Computed values

Q: What does BLYP give for Ba1 Ca1 Pt1 (space group P4/nmm, #129)?
A: The formation enthalpy is -0.92 eV/atom.

Q: What does DFT-r2SCAN give for B1 Co4 La1 (space group P6/mmm, #191)?
A: The formation enthalpy is -0.10 eV/atom.

Q: What does DFT-r2SCAN give for Mn2Si (space group P-62m)?
A: The formation enthalpy is -0.32 eV/atom.

Task: estimate the AM05 result for Cl5 Cs2 O1 W1 (space group I4mm, #107) (remark: doubtful: it includes the strain energy of another functional's geometry).
Answer: formation enthalpy -1.83 eV/atom

Task: estimate the DFT-r2SCAN result for Mn2As (space group Pm).
Answer: formation enthalpy -0.32 eV/atom

Task: estimate the DFT-PBEsol result for C8H6N2O2S4 (space group P-1, #2) (remark: doubtful: it includes the strain energy of another functional's geometry).
Answer: formation enthalpy -0.18 eV/atom

Task: estimate the DFT-r2SCAN result for Li4SnIrO6 (space group C2).
Answer: formation enthalpy -1.79 eV/atom

Q: What does r2SCAN+rVV10 give for As1 In1 Sn1 (space group P-3m1, #164)?
A: The formation enthalpy is -0.14 eV/atom.

Q: What does DFT (LDA) give for Bi1 Ge2 Sb1 Te5 (space group Cm, #8)?
A: The formation enthalpy is -0.07 eV/atom.

Task: estimate the DFT-r2SCAN result for C1 Ga1 Ti6 (space group R-3, #148).
Answer: formation enthalpy -0.38 eV/atom

Q: What does DFT-r2SCAN give for La3 Ru1 (space group Pnma, #62)?
A: The formation enthalpy is -0.25 eV/atom.

In the lab, Ca2Si (Pnma) shows a formation enthalpy of -168 kJ/mol (powder, 298 K, Knudsen effusion mass spectrometry and microbalance).
Q: What does DFT-r2SCAN give for Ca2Si (space group Fm-3m)?
A: The formation enthalpy is -0.55 eV/atom.

Task: estimate the DFT-r2SCAN result for Ag3 Cu2 O6 Pu1 (space group C2/m, #12).
Answer: formation enthalpy -1.18 eV/atom

Task: estimate the DFT-PBEsol result for Ti3Nb2Mn6Al (space group P-3m1).
Answer: formation enthalpy -0.21 eV/atom

Task: estimate the r2SCAN+rVV10 result for Bi1 Li2 Sb1 Te4 (space group P2/m, #10).
Answer: formation enthalpy -0.55 eV/atom

Q: What does r2SCAN+rVV10 give for Ag4 Pt1 Se3 (space group C2/c, #15)?
A: The formation enthalpy is -0.14 eV/atom.

Q: What does MS0 give for Ga1 Pd1 Sr1 (space group P-62m, #189)?
A: The formation enthalpy is -0.59 eV/atom.

Experimentally, MoCo3 (P63/mmc) has a formation enthalpy of -21.2 kJ/mol (298 K, solid-electrolyte emf data).
Q: What does r2SCAN+rVV10 give for D019 MoCo3?
A: The formation enthalpy is 0.10 eV/atom.

Task: estimate the HSE06+D3 result for Ga1 In1 S2 Se1 (space group Cmc21, #36).
Answer: formation enthalpy -0.75 eV/atom

Task: estimate the DFT (LDA) result for FeBiO4 (space group I41/a) (remark: doubtful: it includes the strain energy of another functional's geometry).
Answer: formation enthalpy -1.19 eV/atom

Task: estimate the DFT-r2SCAN result for La1 Pd2 (space group Fd-3m, #227) (remark: doubtful: two programs disagree under PBEsol).
Answer: formation enthalpy -0.82 eV/atom

Task: estimate the DFT-r2SCAN result for Al1 Ga1 Os8 (space group P4/m, #83) (1/1 superlattice).
Answer: formation enthalpy 0.14 eV/atom

Q: What does DFT-HSE06 give for Ca1 Mg1 Pd6 (space group P4/mmm, #123) (remark: doubtful: it includes the strain energy of another functional's geometry)?
A: The formation enthalpy is -0.61 eV/atom.

Q: What does DFT-r2SCAN give for InGa2AlO6 (space group C2)?
A: The formation enthalpy is -2.31 eV/atom.